Computed values

Compound & Space group & System & observed & Method & Result \\
\hline
Dy4Pd5Bi4 & P-43m & - & - & a learned potential, quasi-harmonic to first order, at constant pressure, on a structure that the potential relaxed and DFT didn't & heat capacity at constant pressure at 300 K by a learned potential 326 J/(mol K) \\
AgCdI3 & Cc & element: Ag & - & r²SCAN, harmonic, at constant volume & harmonic heat capacity CV at 298 K (r2SCAN) 123.0 J/(mol K) \\
In2AlP3 & P3m1 & - & - & PBEsol & minimum optical phonon frequency ω_min at the Γ point (imaginary modes negative) 47.72 cm⁻¹; coefficient of linear expansion at 300 K averaged over the three principal axes 3.695 ppm/K; macroscopic Grüneisen parameter at 300 K 0.519; Cp at 300 K 132.42 J/(mol K); third-law entropy at 298.15 K 172.38 J/(mol K) \\
SnIrSe & P21/c & temperature: 300 & - & self-consistent phonons (a learned potential corrected by r²SCAN, on DFT's structure as the potential relaxed it when warm) & vibrational entropy at 300 K by SCPH in a potential corrected to r2SCAN 100.8 J/(mol K); dynamical stabilization temperature (SCPH, r2SCAN-corrected potential) 0.0 K; σ^A (300 K, SCPH, r2SCAN-corrected MLIP, no zero-point motion) 0.16 \\
ordered AlSb0.75P0.25 & P-43m & - & - & PBEsol & coefficient of linear expansion at 300 K averaged over the three principal axes 3.899 ppm/K; macroscopic Grüneisen parameter at 300 K 0.508; Cp at 300 K 44.80 J/(mol K); third-law entropy at 298.15 K 60.64 J/(mol K) \\
AlGa3Sb4 & P-43m & - & - & PBEsol & coefficient of linear expansion at 300 K averaged over the three principal axes 5.802 ppm/K; macroscopic Grüneisen parameter at 300 K 0.675; Cp at 300 K 188.88 J/(mol K); third-law entropy at 298.15 K 298.64 J/(mol K) \\
L12 Pt3Sc & - & - & - & PET-OMAD-S (machine-learned potential) & minimum optical phonon frequency ω_min at the Γ point (imaginary modes negative) 127.2 cm⁻¹; coefficient of linear expansion at 300 K averaged over the three principal axes 11.24 ppm/K; macroscopic Grüneisen parameter at 300 K 2.646; Cp at 300 K 97.72 J/(mol K); third-law entropy at 298.15 K 143.64 J/(mol K) \\
copper(I) sulfide (Cu2S) & Pbcm & - & Cu2S (α): heat capacity 76.1 J/(mol K) (298 K) & a learned potential, quasi-harmonic to first order, at constant pressure, on a structure that the potential relaxed and DFT didn't & heat capacity at constant pressure at 300 K by a learned potential 72.0 J/(mol K) \\
NaLi2Y3S6 & C2/m & - & - & PBEsol & mean clamped-ion dielectric constant 5.856; coefficient of linear expansion at 300 K averaged over the three principal axes 21.75 ppm/K; macroscopic Grüneisen parameter at 300 K 1.705; Cp at 300 K 286.1 J/(mol K); third-law entropy at 298.15 K 354.1 J/(mol K); static refractive index n(0) averaged over directions 2.420 \\
ZrPtSi & Pnma & - & - & PET-OMAD-S (machine-learned potential) & minimum optical phonon frequency ω_min at the Γ point (imaginary modes negative) 83.08 cm⁻¹; coefficient of linear expansion at 300 K averaged over the three principal axes 8.615 ppm/K; macroscopic Grüneisen parameter at 300 K 1.966; Cp at 300 K 68.94 J/(mol K); third-law entropy at 298.15 K 89.46 J/(mol K) \\
RhZn2 & Cmcm & - & - & PET-MAD, harmonic (on a structure that the potential relaxed and DFT didn't) & MLIP ratio of the top to the bottom of the first phonon gap (1 if gapless) 1; zero-point vibrational energy (ZPVE) from a machine-learning interatomic potential 29.3 meV per atom; S_vib (298 K, MLIP) 101.7 J/(mol K); constant-volume heat capacity CV at 298 K (MLIP, harmonic approximation) 71.1 J/(mol K) \\
beryllium (Be) & P6_3/mmc & - & standard entropy 2.28 cal/(mol K) & PET-OMAD-S (machine-learned potential) & third-law entropy at 298.15 K 8.966 J/(mol K) \\
VFe2In & Fm-3m & - & - & PBEsol & minimum optical phonon frequency ω_min at the Γ point (imaginary modes negative) 174.7 cm⁻¹; coefficient of linear expansion at 300 K averaged over the three principal axes 9.684 ppm/K; macroscopic Grüneisen parameter at 300 K 2.079; Cp at 300 K 94.28 J/(mol K); third-law entropy at 298.15 K 113.12 J/(mol K) \\
TlScSe2 & P-3m1 & element: Tl & - & r²SCAN+rVV10, harmonic, at constant volume & harmonic heat capacity CV at 298 K (r2SCAN) 96.0 J/(mol K) \\
Pb2La2O7 & Fd-3m & temperature: 300 & - & PET-MAD, anharmonic (SCPH), at 300 K, on a structure that the potential relaxed and DFT didn't & SCPH atomic volume at 300 K using a machine learning interatomic potential 15.25 A^3/atom; vibrational entropy at 300 K from SCPH with a machine-learning potential 267 J/(mol K) \\
RbYS2 & R-3m & - & - & PET-OMAD-S (machine-learned potential) & third-law entropy at 298.15 K 139.44 J/(mol K) \\
La2MgRu & Fm-3m & - & - & a learned potential, quasi-harmonic to first order, at constant pressure, on a structure that the potential relaxed and DFT didn't & heat capacity at constant pressure at 300 K by a learned potential 97.6 J/(mol K) \\
L12 La3In & Pm-3m & - & - & PBEsol, harmonic & edge ratio ν_high/ν_low of the lowest-frequency vibrational band gap calculated with PBEsol (1 if no gap opens) 1; zero-point vibrational energy calculated with PBEsol 13.1 meV per atom; S_vib (298 K, PBEsol) 214.8 J/(mol K) \\
SrAcTl2 & Amm2 & - & - & PET-MAD, harmonic, on a structure that the potential relaxed and DFT didn't & MLIP ratio of the top to the bottom of the first phonon gap (1 if gapless) 1; zero-point vibrational energy (ZPVE) from a machine-learning interatomic potential 12.9 meV per atom; S_vib (298 K, MLIP) 216.4 J/(mol K) \\
Cu3Au-type ZrIr3 & - & - & - & PBEsol & minimum optical phonon frequency ω_min at the Γ point (imaginary modes negative) 142.7 cm⁻¹; coefficient of linear expansion at 300 K averaged over the three principal axes 6.543 ppm/K; macroscopic Grüneisen parameter at 300 K 2.213; Cp at 300 K 98.28 J/(mol K); third-law entropy at 298.15 K 137.72 J/(mol K) \\
niobium diantimonide (NbSb2) & C2/m & - & - & PET-OMAD-S (machine-learned potential) & minimum optical phonon frequency ω_min at the Γ point (imaginary modes negative) 97.19 cm⁻¹; coefficient of linear expansion at 300 K averaged over the three principal axes 7.810 ppm/K; macroscopic Grüneisen parameter at 300 K 1.308; Cp at 300 K 72.00 J/(mol K); third-law entropy at 298.15 K 105.12 J/(mol K) \\
ordered Sn0.375Ge0.625 & P-43m & - & - & PBEsol & Cp at 300 K 23.73 J/(mol K); third-law entropy at 298.15 K 37.31 J/(mol K) \\
Y3Ir & Pnma & - & - & a learned potential, harmonic, at constant volume, on a structure that the potential relaxed and DFT didn't & constant-volume heat capacity CV at 298 K (MLIP, harmonic approximation) 96.8 J/(mol K) \\
NaCl-type potassium iodide (KI) & - & at 1 GPa & KI (Fm-3m) at ambient pressure: Grüneisen parameter 1.63 (298.15 K, thermodynamic), heat capacity 52.93 J/(mol K) (298 K), standard entropy 106.32 J/(mol K) (298.15 K); KI (NaCl structure, Fm-3m) at ambient pressure: linear thermal expansion coefficient 40 10⁻⁶/K (283 K, dilatometer) & PET-OMAD-S (machine-learned potential) & coefficient of linear expansion at 300 K averaged over the three principal axes 31.89 ppm/K; macroscopic Grüneisen parameter at 300 K 1.605; Cp at 300 K 51.40 J/(mol K); third-law entropy at 298.15 K 103.54 J/(mol K) \\
Li2TlAlS4 & I-42m & - & - & PET-OMAD, quasi-harmonic to first order, at constant pressure (on a structure that the potential relaxed and DFT didn't) & heat capacity at constant pressure at 300 K by a learned potential 174.4 J/(mol K) \\
NaTiSe2 & R-3m & double counting: fixed, kelvin: 600 & - & PBEsol+DMFT at 600 K with a fixed double counting & magnetic-ion PDOS normalized to the total DOS at the poorer DMFT gap edge (0 when the gap is absent or determined by a wide band) 0.0 %; electronic heat capacity coefficient by DMFT 18.8 mJ/(mol K²) \\
Ga2AlN3 & P3m1 & - & - & PET-OMAD-S (machine-learned potential) & third-law entropy at 298.15 K 88.44 J/(mol K) \\
purple plague (AuAl2) & Fm-3m & - & - & PBEsol & minimum optical phonon frequency ω_min at the Γ point (imaginary modes negative) 229.1 cm⁻¹; coefficient of linear expansion at 300 K averaged over the three principal axes 10.24 ppm/K; macroscopic Grüneisen parameter at 300 K 1.665; Cp at 300 K 70.08 J/(mol K); third-law entropy at 298.15 K 90.51 J/(mol K) \\
zinc-blende indium phosphide (InP) & F-43m & at 4 GPa & InP (F-43m) at ambient pressure: linear thermal expansion coefficient 4.56 10⁻⁶/K, Grüneisen parameter 0.6 (high-temperature value, thermal expansion), standard entropy 59.8 J/(mol K) (298.15 K, evaluated compilation); InP (zincblende, F-43m) at ambient pressure: heat capacity 45.2 J/(mol K) (300 K, labelled c_v) & PBEsol & coefficient of linear expansion at 300 K averaged over the three principal axes 1.965 ppm/K; macroscopic Grüneisen parameter at 300 K 0.325; Cp at 300 K 44.62 J/(mol K); third-law entropy at 298.15 K 63.50 J/(mol K) \\
AlB2-type ScB2 & P6/mmm & - & linear thermal expansion coefficient 7.1 10⁻⁶/K (293 to 873 K, average over directions), linear thermal expansion coefficient 7.6 10⁻⁶/K (AlB2 type, along c, 293 to 873 K, X-ray diffraction) & PBEsol & minimum optical phonon frequency ω_min at the Γ point (imaginary modes negative) 427.5 cm⁻¹; coefficient of linear expansion at 300 K averaged over the three principal axes 5.655 ppm/K; α⊥c(300 K) 4.321 ppm/K; CTE ∥ c at 300 K 8.325 ppm/K; macroscopic Grüneisen parameter at 300 K 1.240; Cp at 300 K 48.87 J/(mol K) \\
BeZnS2 & R3m & - & - & PBEsol & minimum optical phonon frequency ω_min at the Γ point (imaginary modes negative) 111.1 cm⁻¹; coefficient of linear expansion at 300 K averaged over the three principal axes 6.894 ppm/K; α⊥c(300 K) 7.393 ppm/K; CTE ∥ c at 300 K 5.896 ppm/K; macroscopic Grüneisen parameter at 300 K 0.863; Cp at 300 K 82.88 J/(mol K) \\
KBaOs4P4 & Cmmm & - & - & PBEsol, quasi-harmonic to first order, at constant pressure & constant-pressure heat capacity at 300 K calculated with PBEsol 229 J/(mol K) \\